When TiWP2 (P-3m1, #164) is calculated with r2SCAN, the absorption cross section per unit volume of a small sphere in water from 400 to 700 nm is 13 μm²/μm³ and the absorption cross section per unit volume of a small sphere in water from 700 to 1350 nm is 4.2 μm²/μm³.
We ran r2SCAN on the (110) surface of Sc3Ir4In (Im-3m) and found that its specific surface energy is 1.88 J/m².
When TiPt6Zn5 (C2/m, #12) is calculated with r2SCAN, the atomic volume is 14.4 Å3/atom.
When electrons in CaNbO4 (P-1) is calculated with r²SCAN with spin–orbit coupling, the (PF/τ)_max (300 K) is 11 ×10¹⁰ W/(m K² s), the (PF/τ)_max (600 K) is 15 ×10¹⁰ W/(m K² s) and the (PF/τ)_max (900 K) is 16 ×10¹⁰ W/(m K² s).
We ran r²SCAN+rVV10 on RbK3In2Br6 (C2/m, #12) and found that its energy above hull (E_hull) is 37 meV/atom, its crystal binding energy relative to isolated atoms is 3.02 eV per atom and its volumetric mass density is 3.50 g/cm³.
We ran HSE06 on sinoite (disilicon dinitride oxide) (-1.6% biaxial strain in the (100) plane) and found that its theoretical bandgap energy is 6.76 eV.
We ran r²SCAN shifted to the HSE06 gap on TbMoO4F (P21/c) and found that its refractive index at 589 nm at 28° to the c axis is 1.95, its n(589 nm) at 51° from the a axis is 2.01 and its RI at 589 nm (along b) is 2.02.
We ran r²SCAN+rVV10 on non-crystalline Hf0.65Ta0.35O2.17 (remark: a learned potential made the glass; this method failed its lab check; its conductivities tend to be low) and found that its 100 K thermal conductivity by the Allen-Feldman (AF) method is 0.400 W/(m·K), its 150 K thermal conductivity by the Allen-Feldman (AF) method is 0.549 W/(m·K), its 200 K thermal conductivity by the Allen-Feldman (AF) method is 0.665 W/(m·K), its 250 K thermal conductivity by the Allen-Feldman (AF) method is 0.752 W/(m·K), its 400 K thermal conductivity by the Allen-Feldman (AF) method is 0.900 W/(m·K) and its 500 K thermal conductivity by the Allen-Feldman (AF) method is 0.947 W/(m·K).
We ran r2SCAN on NiPt2Cu (P4/mmm, #123) and found that its partial DOS of Ni 3d states at EF per eV and Ni atom is 1.05, its partial DOS of Pt 5d states at EF per eV and Pt atom is 0.47 and its partial DOS of Cu 3d states at EF per eV and Cu atom is 0.27.
We ran r²SCAN with HSE06 band edges on indium-site strontium (Sr_In) in bixbyite indium oxide (site 8a at 0 0 0) and found that its N_unpaired (q = +2) is 1, its N_unpaired (q = 0) is 1 and its N_unpaired (q = -1) is 0.00.
We ran r²SCAN+U on low-temperature trivanadium pentoxide and found that its Js is 0.71 T.
When GaCrSe3 (Cmc21, #36) is calculated with r²SCAN+rVV10, the C11 is 117 GPa, the C12 is 17.5 GPa, the C13 is 35.7 GPa, the C22 is 43.0 GPa, the C23 is 12.5 GPa and the C33 is 134 GPa.
We ran r2SCAN on Ba2Au4In3Ge (P-4m2, #115) and found that its density of states at the Fermi energy including spin-orbit interaction is 0.55 per eV per atom.
When Mg8Ni2Pt (C2/m, #12) is calculated with r2SCAN, the free-carrier plasma energy without interband screening is 5.65 eV, the lowest principal unscreened plasma frequency is 4.96 eV, the first (lowest) plasmon energy is 12.01 eV, the localised surface plasmon Q factor (−ε1/ε2) for 633 nm light is 0.48, the absorptance averaged over the solar spectrum in the opaque limit is 27 % and the daylight transmittance of a 10 nm film is 21 %.
When NaBr(100) [Fm-3m] on top of AgBr(100) [Fm-3m] is calculated with r²SCAN+rVV10, the ideal work of separation (W_sep) is 0.565 J/m², the minimum interfacial distance is 2.93 angstrom and the potential step due to the interface dipole is -0.509 eV.
When RbDy(SeO4)2 (P-3, #147) is calculated with r²SCAN shifted to the HSE06 gap, the refractive index for 589 nm light polarised normal to the c axis is 1.63 and the refractive index n in the crystallographic c direction at λ = 589 nm is 1.65.
We ran r²SCAN with spin–orbit coupling on C13H12F3N5 (P-1, #2) and found that its valence-band spin splitting Δv is 0.00 meV, its α (VB spin splitting) is 0.00 eV Å, its energy separation of the spin-split conduction bands is 0.00 meV and its spin-splitting parameter α of the conduction band is 0.00 eV Å.
We ran r2SCAN on La6LuScO2 (Fm-3m, #225) (-0.5% biaxial strain in the (001) plane) and found that its frequency of the lowest Γ-point optical mode (negative values denote imaginary frequencies) is 42.27 cm^-1.
We ran r2SCAN on Ba3V2O8 (R-3m) and found that its atomic volume is 15.9 Å3/atom. In experiments on it, the volume is 15.88 Å³/atom (diffraction).
We ran r2SCAN on Li2Zr2Pt2GaAl (P-4m2, #115) and found that its electric field gradient (EFG) Vzz at lithium nuclei is -0.005 ×10²¹ V/m², its electric field gradient asymmetry η at the lithium nucleus is 0.66, its Li NQCC (absolute value) is 0.0052 MHz, its frequency of the uppermost Li NQR line is 0.0028 MHz, its electric field gradient (EFG) Vzz at gallium nuclei is 0.30 ×10²¹ V/m² and its electric field gradient asymmetry η at the gallium nucleus is 0.00.
We ran LDA on TaVCSe2 (P3m1, #156) and found that its E_f is -0.78 eV per atom.
We ran PBEsol on MgCaO2 (R-3m, #166) (on the lattice of MgCdO2) and found that its frequency of the lowest Γ-point optical mode (negative values denote imaginary frequencies) is 216.8 cm^-1, its average high-frequency dielectric constant is 3.680, its static refractive index n(0) averaged over directions is 1.918 and its birefringence n∥ − n⊥ relative to the optic axis is 0.004.
When La3RhPd2In2Sn (Amm2, #38) is calculated with r2SCAN, the absorptive part of the interband relative permittivity at 3 eV is 12 and the absorptive part of the interband relative permittivity at 5 eV is 7.7.
When Ca2HfVN4 (P2/m, #10) is calculated with LDA, the mean density of states in a window of roughly ±0.2 eV centred on EF is 0.400 states/eV per atom.
When Sr2MgZn3Al4 (P-4m2, #115) is calculated with r2SCAN, the partial DOS of Sr 4d states at EF per eV and Sr atom is 0.52, the partial DOS of Zn 3d states at EF per eV and Zn atom is 0.013 and the partial DOS of Al 3p states at EF per eV and Al atom is 0.59.
We ran PBEsol on AlBN2 (P3m1, #156) (at 2.5 GPa) and found that its frequency of the lowest Γ-point optical mode (negative values denote imaginary frequencies) is 301.4 cm^-1, its lattice thermal conductivity (κxx + κyy + κzz)/3 at room temperature is 38.90 W/(m·K), its κL perpendicular to c at room temperature is 33.97 W/(m·K), its lattice thermal conductivity κL along c at room temperature is 48.75 W/(m·K) and its mean phonon thermal conductivity κph at room temperature, excluding phonon-isotope scattering is 39.30 W/(m·K).
When La3TaO7(001) [Cmcm] on top of Si3N4(10-10) [P31c] is calculated with r²SCAN+rVV10, the ideal work of separation (W_sep) is 2.53 J/m² and the minimum interfacial distance is 1.60 angstrom.
When the (01-1) facet of Mn3Nb(PO4)4 (P1, #1) (terminated by half a layer of O over Mn, from the bulk band edges) is calculated with HSE06, the E_vac − E_VBM is 5.44 eV.
We ran HSE06 on CuMg2InSe4 (Cm, #8) and found that its theoretical bandgap energy is 1.00 eV.
We ran r2SCAN on MgZnSi2P4 (I-4) and found that its energy above hull (E_hull) is 16 meV/atom, its crystal binding energy relative to isolated atoms is 3.71 eV per atom and its volumetric mass density is 2.81 g/cm³.
We ran r²SCAN+U on CeVF6 (C2/m, #12) and found that its Js is 0.24 T.
When RaGe7P12 (R-3) is calculated with r2SCAN, the atomic volume is 22.1 Å3/atom.